formula & symmetry & system & theory & remark & result & experimental value \\
\hline
cubic Ni$_{3}$CoS$_{4}$ & P$\bar{4}$3m & - & r2SCAN meta-GGA & - & interband ε2 (0.5 eV) 32; interband ε2 (0.75 eV) 23; interband ε2 (1 eV) 25; interband ε2 (1.25 eV) 25; interband ε2 (1.5 eV) 19; interband ε2 (2 eV) 8.6 & - \\
tetragonal ThCu$_{2}$Si$_{2}$ & I4/mmm & - & r2SCAN meta-GGA & - & shear modulus 79.2 GPa; Young's modulus 199 GPa; Poisson ratio 0.26; density 8.35 g/cm³; hydrostatic bulk modulus 138 GPa; universal anisotropy index 0.17 & - \\
orthorhombic Ir$_{6}$ZnGa$_{5}$ & Cmmm & - & r2SCAN meta-GGA & - & mean Bader basin volume (Ir) 17.9 Å³; mean Bader basin volume (Zn) 9.5 Å³; mean Bader basin volume (Ga) 9.6 Å³ & - \\
monoclinic Au$_{2}$SbS$_{2}$ & C2/m & - & r²SCAN+rVV10 and r²SCAN & - & strongest infrared line 277 cm-1; strongest infrared line's intensity 131 km/mol; total infrared intensity 563 km/mol; highest polar longitudinal frequency 357 cm-1 & - \\
cubic YTiAl$_{4}$ & F$\bar{4}$3m & - & HISS & - & lowest optical phonon at the zone centre (negative if imaginary) 161.5 cm⁻¹ & - \\
rhombohedral La$_{3}$Ag$_{2}$Al$_{7}$ & R$\bar{3}$m & - & PET-OMAD-S (machine-learned potential) & - & elastic constant C44 32.43 GPa; highest zone-centre vibration of the computed cell 325.8 cm⁻¹; Poisson's ratio (Hill average) 0.301; longitudinal speed of sound in a polycrystal 4.496 km/s; transverse speed of sound in a polycrystal 2.400 km/s; elastic Debye temperature 291.7 K & - \\
hexagonal BaZnGa & P6$_{3}$/mmc & neutral missing Ga atom, simulation box of 24 atoms & HSE06 hybrid DFT & - & density of states within about 0.4 eV of the Fermi level 0.627 states/eV per atom & - \\
LaYZn2As2O2 & P4mm & Cr dopant on a Zn site & r²SCAN with HSE06 band edges & further charges may be stable & unpaired electrons (charge +1) 3; unpaired electrons (charge 0) 4; unpaired electrons (charge -1) 5 & - \\
Fe3TaSe5 & Pm & - & r²SCAN+rVV10 & - & volume 21.8 Å³/atom & - \\
NaTl2CrF6 & Fm-3m & - & r²SCAN+U & - & isochoric specific heat at 298 K 0.369 J/(g K) & - \\
orthorhombic Y$_{2}$CuSi$_{3}$ & Imm2 & - & r2SCAN meta-GGA & - & elastic constant (C11) 148 GPa; elastic constant (C12) 71.3 GPa; elastic constant (C13) 71.0 GPa; elastic constant (C22) 189 GPa; elastic constant (C23) 50.8 GPa; elastic constant (C33) 245 GPa & - \\
monoclinic Bi$_{15}$Po$_{2}$O$_{16}$Cl$_{15}$ & Cm & - & HSE06+D3 & - & volume 18.5 Å³/atom & - \\
CsMgH3 & R-3m & - & r2SCAN meta-GGA & - & mean on site force constant (Cs) 39 N/m; mean on site force constant (Mg) 109 N/m; mean on site force constant (H) 45 N/m & - \\
tetragonal Nb$_{3}$MoRu & I4mm & - & r²SCAN+rVV10 & - & shear modulus 88.2 GPa; Young's modulus 235 GPa & - \\
Cu2MgSiTe3S & Cm & - & r²SCAN+rVV10 & - & density 4.97 g/cm³; energy above competing phases 88 meV/atom; cohesive energy 3.59 eV/atom & - \\
triclinic C$_{14}$H$_{10}$CuN$_{2}$O$_{8}$ & P$\bar{1}$ & - & r²SCAN+rVV10 & - & energy above hull 193 meV/atom; cohesive energy 5.27 eV/atom; density 2.09 g/cm³ & - \\
rhombohedral Cr$_{2}$VMoO$_{6}$ & R3 & 300 K & r²SCAN+U & - & lattice thermal conductivity (a) 17 W/(m K); lattice thermal conductivity (b) 17 W/(m K); lattice thermal conductivity (c) 18 W/(m K) & - \\
cubic Ca$_{2}$Pt$_{6}$B & Fm$\bar{3}$m & - & r2SCAN meta-GGA & - & electrons per atom (filled shells, Pt 5d) 9.1; band centre from the Fermi level (filled shells, Pt 5d) -2.96 eV; electrons per atom (filled shells, B 2p) 2.6; band centre from the Fermi level (filled shells, B 2p) -5.15 eV & - \\
trigonal CdHfTeO$_{6}$ & P$\bar{3}$1c & - & r2SCAN meta-GGA & - & nearest neighbours (Te–O) 1.93 Å; nearest neighbours (Hf–O) 2.09 Å; nearest neighbours (Cd–O) 2.35 Å & - \\
cubic Cu$_{3}$SO$_{4}$F & P$\bar{4}$3m & - & SevenNet-l3i5 (machine-learned potential) & - & volume 11.2 Å³/atom & - \\
WMo2Se6 & P3m1 & - & r²SCAN+rVV10 & - & electrons per atom (filled shells, W 5d) 5.0; band centre from the valence band top (filled shells, W 5d) -3.08 eV; electrons per atom (filled shells, Mo 4d) 5.2; band centre from the valence band top (filled shells, Mo 4d) -2.99 eV; electrons per atom (filled shells, Se 4p) 4.2; band centre from the valence band top (filled shells, Se 4p) -3.54 eV & - \\
monoclinic Gd$_{2}$GeO$_{5}$ & P2$_{1}$/c & - & r2SCAN meta-GGA & - & gap slope with pressure 32.4 meV/GPa; calculated gap slope with log volume -3.30 eV; calculated least direct gap slope with log volume -3.30 eV; log moment slope with log volume 0.01; hydrostatic bulk modulus 102 GPa & - \\
LaIrGa2Al4 & P4/mmm & - & r2SCAN meta-GGA & - & states at the Fermi level per eV per atom of its element (La 5d) 0.35; states at the Fermi level per eV per atom of its element (La 4f) 0.11; states at the Fermi level per eV per atom of its element (Ir 5d) 0.22; states at the Fermi level per eV per atom of its element (Ga 4s) 0.018; states at the Fermi level per eV per atom of its element (Ga 4p) 0.23; states at the Fermi level per eV per atom of its element (Al 3p) 0.23 & - \\
triclinic C$_{18}$H$_{12}$N$_{2}$O$_{2}$ & P$\bar{1}$ & - & r²SCAN+rVV10 & - & energy above hull 193 meV/atom; cohesive energy 5.46 eV/atom; density 1.52 g/cm³ & - \\
tetragonal AgCd$_{2}$AlSe$_{4}$ & I$\bar{4}$2m & - & HSE06 hybrid DFT & - & calculated band gap 1.84 eV & - \\
TbTaO4 & C2/c & interstitial O & r²SCAN with HSE06 band edges & 4f levels left out & transition level above valence band (+2/+1) 0.68 eV; transition level below conduction band (+2/+1) 5.02 eV; transition level above valence band (+1/0) 0.87 eV; transition level below conduction band (+1/0) 4.83 eV; transition level above valence band (0/-2) 2.74 eV; transition level below conduction band (0/-2) 2.97 eV & - \\
rhombohedral Nd$_{3}$ScO$_{6}$ & R$\bar{3}$ & - & r2SCAN meta-GGA & - & electron density of states mass 1.2 m_e; effective density of conduction states at 300 K 3.3e+19 per cm³; distance to the next conduction band 0.01 eV; hole mass 4.5 m_e; hole density of states mass 11 m_e; effective density of valence states at 300 K 9.5e+20 per cm³ & - \\
alpha-Co2P2O7 & P21/c & double counting: following, bands: pbesol, kelvin: 600 & PBEsol+DMFT at 600 K & - & magnetic ions' share of the states at the poorer edge of the gap by DMFT, taken as 0 if there is no gap or a wide band sets it 93 % & - \\
chalcopyrite CuGaS2 & I-42d & at 600 K & r2SCAN meta-GGA & - & lattice thermal conductivity (a) 4.6 W/(m K); lattice thermal conductivity (b) 4.6 W/(m K); lattice thermal conductivity (c) 5.2 W/(m K) & - \\
rhombohedral Zr$_{4}$Cr$_{3}$C$_{2}$N$_{5}$ & R3m & - & rMS-RPBEl & - & magnetic moment 0.53 μB/atom & - \\
Ca3GeN & Pm-3m & - & r2SCAN meta-GGA & - & volume 22.1 Å³/atom & volume = 21.53 Å³/atom (diffraction) \\
Ba2SnO2Se2 & I4/mmm & 119Sn Mössbauer spectrum & r2SCAN meta-GGA & - & isomer shift against CaSnO3 or SnO2 (Sn) 0.96 mm/s; quadrupole splitting (Sn) 1.03 mm/s; field gradient Vzz (Sn) -12.4 ×10²¹ V/m²; field gradient's asymmetry (Sn) 0.00 & - \\